Calculated properties

- Sr₂NiPd₄As₃ (space group P4̄m2): DFT (r2SCAN) Sr 4d PDOS at EF (states/eV/Sr atom) 0.33, Ni 3d PDOS at EF (states/eV/Ni atom) 1.21, Pd 4d PDOS at EF (states/eV/Pd atom) 0.39, As 4s PDOS at EF (states/eV/As atom) 0.036, As 4p PDOS at EF (states/eV/As atom) 0.55
- Cs₃Pb₂CdBr₉ (space group P3̄m1): r2SCAN shifted to the HSE06 gap with spin–orbit coupling theoretical optical absorption onset relative to Eg 0.28 eV, direct absorption onset at α = 10 μm⁻¹ 2.83 eV, linear absorption coefficient (direct transitions, 589 nm) 0.00 per μm, theoretical maximum power conversion efficiency of a 0.5 μm thick solar cell from direct absorption 7.7 %
- NaSmCoWO₆ (space group P2₁), T = 600 K: r2SCAN+U cubic anharmonicity of the forces at classical thermal amplitudes as a percentage of the harmonic term 23, percent of heat-carrying phonon scattering due to four-phonon processes 9, Wigner coherence term as a percentage of total κL 30
- Sr₆Au₅As (space group Immm): DFT (r2SCAN) interband ε2 at 3 eV 6.3, interband ε2 at 5 eV 5.1
- Rb₂VCl₄Br₂ (space group I4/mmm), Cs substituting for Rb, on 1 of 8 sublattice sites: DFT (PBEsol) substitution energy E_sub -0.2 eV
- BaGe4O9 (space group P321), +0.8% biaxial strain in the (11-20) plane: DFT (r2SCAN) unit-cell edge length a 11.70 Å, cell parameter along the c axis 4.793 Å, mass density 5.051 g/cm³, average nearest-neighbour interatomic distance 1.834 Å, minimum first-shell coordination distance d_min of Ge 1.743 Å, distance from Ge to its farthest first-shell neighbor 1.908 Å; vs expt.: unstrained BaGe4O9 (P321): a = 11.61, c = 4.74 Å (X-ray powder diffraction); unstrained BaGe4O9 (hexagonal): density 5.09 g/cm³
- In₃GaSbAs₃ (space group Amm2), (100) biaxial strain, ε∥ = +3.6%, ε⊥ = 0: hybrid DFT (HSE06) strain energy per atom 30.95 meV per atom, ⟨σ∥⟩ (tension positive) 4.023 GPa
- PbS₃ (space group P2₁/m), p-type carriers: HSE06 with spin–orbit coupling thermopower at 900 K for a doping level of 1e+18 cm⁻³ 151 μV K⁻¹, thermopower at 900 K for a doping level of 1e+19 cm⁻³ 332 μV K⁻¹, thermopower at 900 K for a doping level of 1e+20 cm⁻³ 172 μV K⁻¹, thermopower at 900 K for a doping level of 1e+21 cm⁻³ 76 μV K⁻¹
- CaMn(SeO4)2 (space group I-4m2): r2SCAN+U absolute value of the nuclear quadrupole coupling constant of manganese 11.7 MHz, highest-frequency Mn NQR line 3.52 MHz
- ZrGeTe4 (space group Cmc21): r2SCAN+rVV10 E_form -0.6 eV atom⁻¹
- TiAl₃(001)/MgRh₂O₄(100) stack: r2SCAN+rVV10 (remark: this method failed a lab check: work of separation) work per unit area to separate the interface into two free surfaces 5.64 J/m2
- YMnNiP₂ (space group I4̄m2): DFT (PBEsol) theoretical band-gap energy 0.0 eV
- UPdGe (space group Pnma): DFT (r2SCAN) plasma frequency 1.22 eV, root-mean-square Fermi velocity 1.41 ×10⁵ m/s, interconnect figure of merit ρλ 51.1 ×10⁻¹⁶ Ω m², minimum plasma frequency 0.96 eV, ωp,max 1.56 eV, ρ × λ (best axis) 32.4 ×10⁻¹⁶ Ω m²
- C₂₀H₁₅I₂NO (space group P1̄): r2SCAN+rVV10 convex hull distance ΔE_hull 236 meV per atom, cohesive energy 5.12 eV atom⁻¹, mass density 1.94 g/cm³, ΔHf (incl. SOC) 0.001 eV atom⁻¹
- SrSnF₆ (space group R3̄): DFT (r2SCAN) (remark: without LO-TO splitting) highest phonon wavenumber at q = 0 (without LO–TO splitting) 608 1/cm
- ScMnPdPt (space group Pmmm): DFT (r2SCAN) average Bader charge of Sc 1.66 e, average Bader charge of Mn 0.77 e, average Bader charge of Pd -0.95 e, average Bader charge of Pt -1.48 e